{"formula": "Eu3(PO4)2", "sg": "R-3m", "xc": "DFT (PBE)", "largest atomic moment [μB]": 6.78, "magnetisation [T]": 1.43, "lead of parallel spins over the best other order [meV per magnetic atom]": 1}
{"formula": "zirconium(I) bromide", "sg": "P-3m1", "xc": "r2SCAN+rVV10", "energy of formation [eV/atom]": -1.09}
{"formula": "TiMo₃", "sg": "Cmmm", "xc": "DFT (r2SCAN)", "density of states within about 0.2 eV of the Fermi level [states/eV per atom]": 0.838, "mean Fermi velocity [10⁵ m/s]": 4.632, "shear modulus (Hill average) [GPa]": 96.43, "Young's modulus (Hill average) [GPa]": 253.1, "Drude plasma energy (mean over directions) [eV]": 6.567, "resistivity times mean free path, ρλ (mean over directions) [10⁻¹⁶ Ω m²]": 7.132}
{"formula": "ThSnOS₂", "sg": "P4/nmm", "xc": "r2SCAN+rVV10", "density [g/cm³]": 6.91, "energy above competing phases [meV/atom]": 47, "cohesive energy [eV/atom]": 5.97}
{"formula": "NiBeP", "sg": "F-43m", "xc": "DFT (r2SCAN)", "volume [Å³/atom]": 11.2}
{"formula": "AuVO₃", "sg": "C2/m", "xc": "DFT (r2SCAN)", "electronic permittivity": 6.50}
{"formula": "ThRuP", "sg": "P63/mmc", "xc": "DFT (PBE)", "energy of formation [eV/atom]": -1.04}
{"formula": "MoReS₂Te₂", "sg": "Cm", "case": "two-dimensional crystal, 2 layers", "xc": "PBE+D3(BJ)", "cleavage energy [J/m2]": 0.71}
{"formula": "Hf", "sg": "Fm-3m", "xc": "DFT (PBEsol)", "volume [Å³/atom]": 21.4, "experiment": "Hf (P63/mmc): volume = 22.38 Å³/atom (diffraction)"}
{"formula": "tantalum mononitride", "sg": "I4₁md", "xc": "DFT (r2SCAN)", "density [g/cm³]": 15.02, "energy above competing phases [meV/atom]": 60, "cohesive energy [eV/atom]": 7.67, "experiment": "TaN (hexagonal, P-62m): cohesive energy = 7.8 eV per atom (atomization enthalpy at 298 K, thermochemical cycle); TaN (phase not stated): density = 13.7 g/cm³ (bulk)"}
{"formula": "PrNdSb2", "sg": "R-3m", "xc": "r2SCAN+rVV10", "volume [Å³/atom]": 32.8}
{"formula": "cubic caesium calcium bromide", "xc": "DFT (PBEsol)", "volume [Å³/atom]": 35.8}
{"formula": "YThS4Br", "sg": "Pmm2", "xc": "rev-vdW-DF2", "volume [Å³/atom]": 28.4}
{"formula": "antifluorite Li2Te", "sg": "Fm-3m", "case": "+2.4% uniaxial strain along [111], other dimensions held", "xc": "DFT (PBEsol)", "mean electron mass [m_e]": 0.35}
{"formula": "ZrPdSi", "sg": "F-43m", "xc": "AM05", "calculated smallest direct gap [eV]": 1.211}
{"formula": "SnS, doped with 10^18 cm⁻³ Na, grown at 500 °C with anion share 1 and 10^−2.5 bar of hydrogen, annealed at 275 °C", "xc": "HSE (33% exact exchange)", "remark": "hydrogen from H2 or its compound with the anion, whichever gives it the lower chemical potential", "acceptor level [eV]": 0.00140}